Computed values

| Compound | Space group | Case | Functional | Result | lab value |
|---|---|---|---|---|---|
| La₄IrPt | C2/m | - | DFT (r2SCAN) | calculated bandgap energy 0.00 eV | - |
| Mo₄Rh₃Pt₂ | C2/m | - | DFT (r2SCAN) | nearest-neighbour bond length d(Mo–Rh) 2.69 Å; nearest-neighbour bond length d(Rh–Pt) 2.70 Å | - |
| Bf-TiB | - | - | DFT (r2SCAN) | volume 10.6 Å3/atom | TiB (Pnma): volume 10.67 Å³/atom (diffraction) |
| Li₃LaSe₃ | R3̄ | - | DFT (r2SCAN) | number of 5d electrons per lanthanum atom in filled states 1.8; number of 4f electrons per lanthanum atom in filled states 0.2; centroid of the occupied La 4f PDOS (E_VBM = 0) -0.69 eV; number of 4p electrons per selenium atom in filled states 5.0; centroid of the occupied Se 4p PDOS (E_VBM = 0) -1.19 eV | - |
| Al₂AmS₄ | Cccm | - | DFT (r2SCAN) | Js 0.51 T | - |
| Cu[B(OH)₄]Cl | P4/n | - | r²SCAN+U | avg. spin mag. moment per Cu (own + induced) 1 Bohr magnetons | - |
| BaRuAs | P4/nmm | - | HSEsol | volume 28.0 Å3/atom | - |
| Y₂ScRh₃ | Cmmm | - | DFT (r2SCAN) | dip position in the reflection spectrum 450 nm; R_min at the reflectivity dip 29 % | - |
| TaZn₃ | P4/mmm | Mn_Ta, 1 in 8 | DFT (r2SCAN) | average DOS within approximately ±0.4 eV of the Fermi level 0.256 states/eV per atom; spin polarization ratio near the Fermi energy 2.28 %; total magnetic moment per cell 3.576 Bohr magnetons; largest atomic spin magnetic moment 3.560 Bohr magnetons | - |
| Ho(SeO3)F | P21/c | at 600 K | DFT (r2SCAN) | ω at 50% κph accumulation (100 nm grains) 54 1/cm; ω at 90% κph accumulation (100 nm grains) 276 1/cm | - |
| BiCuTe₂ | P2/m | - | r²SCAN+rVV10 | centroid of the occupied Te 5s PDOS (E_VBM = 0) -11.27 eV; number of 5p electrons per tellurium atom in filled states 4.5; centroid of the occupied Te 5p PDOS (E_VBM = 0) -2.85 eV | - |
| Ta₄Nb | R3̄m | - | hybrid DFT (HSE06) | bulk modulus K 200 GPa | - |